At the r²SCAN+rVV10 level, hexagonal La3MnGaSe7 [P63] shows a hole mass (in the ab plane) of 2.0 m_e and a hole mass (along c) of 2.8 m_e. According to r²SCAN, hexagonal YScCO [P63mc] has a density of 4.364 g/cm³, a mean distance to the nearest neighbour of 2.165 Å, a lattice constant a of 3.544 Å, a lattice constant c of 11.33 Å and a mean distance from the Sc site to its first shell of neighbours of 2.052 Å. According to r²SCAN, rhombohedral AgAuZn6 [R-3] has a reflectance (450 nm) of 71 %, a reflectance (550 nm) of 69 %, a reflectance (633 nm) of 65 % and a reflectance (650 nm) of 65 %. At the r²SCAN level, a neutral Ca vacancy in cubic Ca19In8N7 [Fm-3m] (Wyck. 48h, x/a = 0, y/b = 0.16, z/c = 0.16, Ca-rich chemical potentials) shows a unrelaxed formation energy of 3.16 eV. According to r²SCAN, NiCo4Ge2 [R-3m] (-0.75% biaxial strain in the (0001) plane) has a density of states within about 0.2 eV of the Fermi level of 0.500 states/eV per atom, a spin polarisation near the Fermi level of -2.60 % and a largest spin moment on one atom of 1.247 μB. According to r²SCAN+rVV10, cubic NaBr(110)/tetragonal InGaAs2(112) [zincblende (110)], coincidence cell 3 has a work of separation of 0.607 J/m², a shortest distance across of 2.75 Å and an interface dipole of -0.896 eV. At the r²SCAN+rVV10 level, monoclinic Rb3Ce2YTe6 [C2/m] (T/K = 600) shows a lattice thermal conductivity of 1.2 W/(m K), an isotopically pure lattice thermal conductivity of 1.2 W/(m K), a lattice thermal conductivity in 100 nm grains of 1.0 W/(m K), a lattice thermal diffusivity of 1.1 mm²/s, an isochoric heat capacity of 1.06 MJ/(m³ K) and a heat capacity weighted anharmonic linewidth percent of frequency of 3.5. At the r²SCAN+rVV10 level, C6H8CoO4 [C2/c] shows a bulk modulus of 36 GPa. According to r²SCAN, SnWO4 [P21/c] has a gap slope with pressure of -33.6 meV/GPa, a theoretical gap slope with log volume of 1.87 eV, a theoretical least direct gap slope with log volume of 1.57 eV and a hydrostatic bulk modulus of 55.6 GPa. As measured, SnWO4 (Pnna) has a bulk modulus of 73.6 GPa (synchrotron powder XRD in a diamond-anvil cell). At the r²SCAN+U level, triclinic NiV2O4(SeO3)2 [P-1] shows an energy above hull of 0.0 meV/atom and a density of 4.43 g/cm³. At the CCSD(T) embedded in RPA+ level, Be hopping between interstitial positions in gallium antimonide (+2 charge state) (remark: r2SCAN's barrier changed by +0.40 eV from the smaller supercell to the larger, so it may not be converged in the cell's size; The region's orbitals weren't clearly set apart from the rest in both structures, so the two regions may not be alike) shows a migration barrier (in all three dimensions) of 0.33 eV. According to r²SCAN, tetragonal Sc3ZrCu2 [P4/mmm] (-1.2% biaxial strain parallel to (001)) has a strain normal to the (001) plane of 1.089 %. According to r²SCAN+U, a neutral O vacancy in monoclinic vanadyl molybdate [Cm] (2a position, fractional coordinates 0.92, 0, 0.62, oxygen-rich environment) has a change of net moment of 2 μB. According to r²SCAN, monoclinic Li4NbFe3O12 [P2] (remark: not the ground state) has a largest spin moment on one atom of 2.360 μB. According to r²SCAN+rVV10, monoclinic C8H8Br2F2 [P21/c] has a theoretical band gap of 5.04 eV. At the r²SCAN level, orthorhombic ZrBe [Cmcm] shows a field gradient Vzz (Zr) of 2.08 ×10²¹ V/m², a field gradient's asymmetry (Zr) of 0.84, a quadrupole coupling size (Zr) of 8.84 MHz, a highest NQR line (Zr) of 2.40 MHz, a field gradient Vzz (Be) of 0.35 ×10²¹ V/m² and a field gradient's asymmetry (Be) of 0.04. At the HSE06 + SOC level, monoclinic Tl3BSe3 [P21/m] shows a undoped Seebeck coefficient (600 K) of -127 μV/K and a undoped Seebeck coefficient (900 K) of -95 μV/K. According to r²SCAN, orthorhombic Pt2Ge [Pnma] has a states at the Fermi level per eV per atom of its element (Pt 5d) of 0.16, a states at the Fermi level per eV per atom of its element (Ge 4s) of 0.055 and a states at the Fermi level per eV per atom of its element (Ge 4p) of 0.19. According to HSE, pyroxene-type BiGaO3 (001) (slab thickness = 5.0 Å) has a mean distance to the nearest neighbour of 2.028 Å, a distance between the film's outermost nuclei of 2.985 Å and a shortest distance between two atoms of 1.917 Å. At the HSE level, X2 phase yttrium monosilicate (110) (outermost layer SiO2, subsurface O, from the bulk band edges) shows a surface electron affinity of 1.25 eV. At the r²SCAN level, orthorhombic Y3Ni5Al19 [Cmcm] shows an electrons per atom (filled shells, Y 4d) of 2.5, a band centre from the Fermi level (filled shells, Y 4d) of -2.51 eV, an electrons per atom (filled shells, Ni 3d) of 8.9, a band centre from the Fermi level (filled shells, Ni 3d) of -2.83 eV, an electrons per atom (filled shells, Al 3p) of 2.2 and a band centre from the Fermi level (filled shells, Al 3p) of -3.93 eV. At the r²SCAN level, orthorhombic GaMo3S6 [Imm2] shows an electrons per atom (filled shells, Ga 4s) of 1.0, a band centre from the valence band top (filled shells, Ga 4s) of -8.77 eV, an electrons per atom (filled shells, Ga 4p) of 1.7, an electrons per atom (filled shells, Mo 4d) of 5.1, a band centre from the valence band top (filled shells, Mo 4d) of -2.80 eV and an electrons per atom (filled shells, S 3p) of 4.4. According to r²SCAN+U, Sr7Mn4O13 [P21/c] has a formation energy of -2.71 eV/atom. At the r²SCAN level, tetragonal V2WIr3 [P4/mmm] shows a resistivity times mean free path along worst axis of 10.7 ×10⁻¹⁶ Ω m². According to r²SCAN, tetragonal Ni9SnGe2 [P4/mmm] has a states at the Fermi level of 0.45 per eV per atom. According to HSE, trigonal HfTiCBr2 [P3m1] has a theoretical band gap with spin-orbit coupling of 0.00 eV. According to r²SCAN+rVV10, monoclinic Cs2Ca2NpS6 [C2/m] has a field gradient Vzz (Cs) of -12.7 ×10²¹ V/m², a field gradient's asymmetry (Cs) of 0.22, a quadrupole coupling size (Cs) of 1.05 MHz, a highest NQR line (Cs) of 0.225 MHz, a field gradient Vzz (Ca) of 1.07 ×10²¹ V/m² and a field gradient's asymmetry (Ca) of 0.12. At the HSE06+D3 level, tetragonal Ag2CdSiTe4 [I-42m] shows a volume of 29.9 Å³/atom. At the r²SCAN+U level, tetragonal CrMoSiO6 [P42nm] shows an electron density of states mass of 3.0 m_e, an effective density of conduction states at 300 K of 1.3e+20 per cm³, a distance to the next conduction band of its spin of 0.51 eV, a hole mass of 2.8 m_e, a hole density of states mass of 4.0 m_e and an effective density of valence states at 300 K of 2e+20 per cm³. At the r²SCAN+rVV10 level, orthorhombic GeAsSe(001)/tetragonal Ca4Sb2O(001) shows a work of separation of 0.41 J/m², a shortest distance across of 3.21 Å and an interface dipole of 0.38 eV. At the r²SCAN+rVV10 level, monoclinic La3IrNSe [P21/m] shows a field gradient Vzz (N) of -1.01 ×10²¹ V/m², a field gradient's asymmetry (N) of 0.40, a quadrupole coupling size (N) of 0.502 MHz, a highest NQR line (N) of 0.426 MHz, a field gradient Vzz (Se) of 3.48 ×10²¹ V/m² and a field gradient's asymmetry (Se) of 0.66. At the r²SCAN level, MgZrPt [Pnma] shows a width of hyperbolic range of 0.00 eV and a mean interband ε2 from 800 to 2500 nm of 44.